Computed values

ordered Ga0.375Al0.625 in Fmmm, #69 by r²SCAN -> formation energy 0.08 eV atom⁻¹
TiSnO3 in R-3 by HSE06 -> formation energy -2.42 eV atom⁻¹
Cu3Ti in Fm-3m by r²SCAN -> formation energy -0.07 eV atom⁻¹
Gd3O(CO3)3(OH) in R32, #155 by HSE06 -> formation energy -2.37 eV atom⁻¹
Ga4NP2As in P3m1, #156 by HSE06 (remark: doubtful: it includes the strain energy of another functional's geometry) -> formation energy -0.27 eV atom⁻¹
Sr-Rh-Ga compound Sr2Rh2Ga in Immm, #71 by r²SCAN -> formation energy -0.52 eV atom⁻¹
CsClO4 in Pnma, #62, treated as non-magnetic by r²SCAN -> formation energy -0.75 eV atom⁻¹ [measured: CsClO4 (Pnma): formation enthalpy = -443 kJ/mol (at 298 K)]
thallium silver tin telluride Tl2Ag2SnTe4 in Fmm2, #42 by r²SCAN+rVV10 -> formation energy -0.24 eV atom⁻¹
ordered BaAgAs0.5Sb0.5 in P-6m2, #187 by r²SCAN -> formation energy -0.93 eV atom⁻¹
nickel palladium selenide Ni2PdSe4 in Fd-3m, #227 by r²SCAN -> formation energy -0.35 eV atom⁻¹
Sc5Co4Pd in P4/mmm by r²SCAN -> formation energy -0.43 eV atom⁻¹
Ag10Ge4O13 in P-1, #2 by r²SCAN -> formation energy -0.88 eV atom⁻¹
TaCoNiPt in F-43m by LDA -> formation energy -0.32 eV atom⁻¹
titanium nitride Ti6N in P-31m, #162 by PET-MAD-S 1.6 (machine-learned potential) -> formation energy -0.61 eV atom⁻¹
Fe-Ir-Al compound FeIr5Al6 in Cmmm, #65 by r²SCAN -> formation energy -0.93 eV atom⁻¹
LaCF in C2/m by r²SCAN -> formation energy -2.22 eV atom⁻¹
C8H7SbO2 in P21 by rVV10 -> formation energy -0.13 eV atom⁻¹
C4H9ClO2S in P2_1/c, #14 by r²SCAN+rVV10 -> formation energy -0.45 eV atom⁻¹
lanthanum bismuth nitride La3BiN in P-1, #2 by r²SCAN+rVV10 -> formation energy -1.14 eV atom⁻¹
Nb-Au compound Nb3Au in Pm-3n, #223 by HSEsol -> formation energy -0.13 eV atom⁻¹
La2NiO4 in Cmce by HSE06 -> formation energy -2.92 eV atom⁻¹
TiMoCN in R3m, #160 by GGA-PBEsol -> formation energy -0.84 eV atom⁻¹
strontium aluminum plutonium oxide Sr3Al2PuO9 in P-3m1, #164 by r²SCAN -> formation energy -3.14 eV atom⁻¹
Zr18Al18C30Cl in P31m, #157, treated as non-magnetic by r²SCAN -> formation energy -0.63 eV atom⁻¹
Ti2V2C3 in R3m by r²SCAN -> formation energy -0.73 eV atom⁻¹
aluminum sulfide Al2S3 in Cc, #9 by PET-OMAD-S+D3(BJ) (machine-learned potential) -> formation energy -1.13 eV atom⁻¹ [measured: Al2S3 (P61): formation enthalpy = -172.9 kcal/mol (298 K, combustion microbomb calorimetry)]
Sr-Cu compound SrCu2 in Fd-3m, #227 by WC (remark: doubtful: it includes the strain energy of another functional's geometry) -> formation energy 0.08 eV atom⁻¹
hafnium silicide Hf2Si in Pnma, #62 by SevenNet-0 (machine-learned potential) -> formation energy -0.67 eV atom⁻¹ [measured: Hf2Si (I4/mcm): formation enthalpy = -188.3 kJ/mol]
thallium bismuth cadmium oxide TlBiCd2O6 in P2_1/c, #14 by r²SCAN -> formation energy -1.03 eV atom⁻¹
Mn-Ni-Pd compound MnNiPd2 in P4/mmm, #123 by r²SCAN -> formation energy -0.28 eV atom⁻¹
Ba-Cu-In compound Ba3CuIn2 in C2/c, #15 by r²SCAN -> formation energy -0.34 eV atom⁻¹
Sc4IrCo3 in P4/mmm by GGA-PBEsol -> formation energy -0.53 eV atom⁻¹